First-principles data

With r2SCAN, we obtain for a configurationally random alloy of Ag0.254Pd0.746 (Fm-3m) a volume per atom of 15.5 Å³/atom. Calculations on CsMg6Al5Te14 (P1) with r2SCAN yield a volume per atom of 34.4 Å³/atom. With rVV10, we obtain for YScH2ClI3 (P3m1) a volume per atom of 23.7 Å³/atom. With r2SCAN, we obtain for FeIr3 (I4/mmm) a volume per atom of 13.8 Å³/atom. Calculations on LiNbO2 (P6_3/mmc) with HSE06 yield a volume per atom of 9.4 Å³/atom. Experiment gives it a volume of 9.66 Å³/atom (diffraction). Calculations on La3AcCu2O8 (P4mm) with r2SCAN yield a volume per atom of 14.7 Å³/atom. With r2SCAN, we obtain for Ca3Mg7Pd4 (C2/m) a volume per atom of 21.9 Å³/atom. Calculations on HfCuGa (P-62m) with r2SCAN yield a volume per atom of 15.8 Å³/atom. Calculations on GaAl4N5 (R3m) with r2SCAN yield a volume per atom of 10.6 Å³/atom. Calculations on ReMo2S3Se2Te (Cm) with r2SCAN+rVV10 yield a volume per atom of 20.2 Å³/atom. Calculations on Sr2CoAuP (P4/mmm) with PBEsol yield a volume per atom of 26.4 Å³/atom. Calculations on C12H4Br4O2 (P21/c) (at 2 GPa) with PET-OMAD-S+D3(BJ) (machine-learned potential) yield a volume per atom of 12.3 Å³/atom. Experiment gives C12H4Br4O2 (P21/c) at ambient pressure a volume of 14.55 Å³/atom (100 K, diffraction). Calculations on BaLaNO (R3m) (+1% biaxial strain in the (10-10) plane) with TM yield a volume per atom of 19.9 Å³/atom. Calculations on Sr3Lu2Ag2O5Se2 (I4/mmm) with r2SCAN yield a volume per atom of 18.3 Å³/atom. Calculations on cubic SrTiO3 with HSE06 yield a volume per atom of 11.8 Å³/atom. Measurements on it find a volume of 11.91 Å³/atom (diffraction). Calculations on MgRhCuGa (Pmmm) with r2SCAN yield a volume per atom of 13.9 Å³/atom. Calculations on Li5ThP3 (Cmcm) with r2SCAN yield a volume per atom of 16.6 Å³/atom. With PET-OMAD-S (machine-learned potential), we obtain for Au3Ag6In2 (C2/m) a volume per atom of 17.4 Å³/atom. Calculations on Sr2GeS4 (P2_1/m) with r2SCAN yield a volume per atom of 25.4 Å³/atom. Calculations on AmP (Fm-3m) with r2SCAN yield a volume per atom of 23.7 Å³/atom. In experiments on AmP (Fm-3m), the volume is 23.29 Å³/atom (diffraction). Calculations on Ta2ZnC (P6_3/mmc) with r2SCAN yield a volume per atom of 14.2 Å³/atom. With HISS, we obtain for ScCsSe2 (R-3m) a volume per atom of 29.0 Å³/atom. With r2SCAN, we obtain for TaCoNi2 (Amm2) (-1.5% biaxial strain in the (001) plane) a volume per atom of 11.6 Å³/atom. With r2SCAN+rVV10, we obtain for HfTiMoNi (F-43m) a volume per atom of 15.5 Å³/atom. With r2SCAN, we obtain for PdRuF6 (R-3) (-0.5% biaxial strain in the (0001) plane) a volume per atom of 12.9 Å³/atom. Calculations on Ac2O(CN2)2 (C2/c) with r2SCAN yield a volume per atom of 15.2 Å³/atom. With r2SCAN+rVV10, we obtain for PtSO4 (Ibam) a volume per atom of 12.3 Å³/atom. Calculations on La5Cu2 (C2/c) with r2SCAN yield a volume per atom of 30.5 Å³/atom. With r2SCAN, we obtain for BaAu4Zn6 (P-6m2) a volume per atom of 18.7 Å³/atom. With r2SCAN+rVV10, we obtain for Tl3Sc2CrTe6 (C2/m) a volume per atom of 30.2 Å³/atom. With GFN1-xTB (tight binding), we obtain for Zr2NiS4 (Cm) (-4.5% uniaxial strain along [010]) (remark: doubtful: it relaxed to a cell whose proportions differ from the given one's by over 8%) a volume per atom of 20.1 Å³/atom. With MACE-MPA-0 (machine-learned potential), we obtain for Sc8Zr2MgZn (I4/mmm) a volume per atom of 23.2 Å³/atom.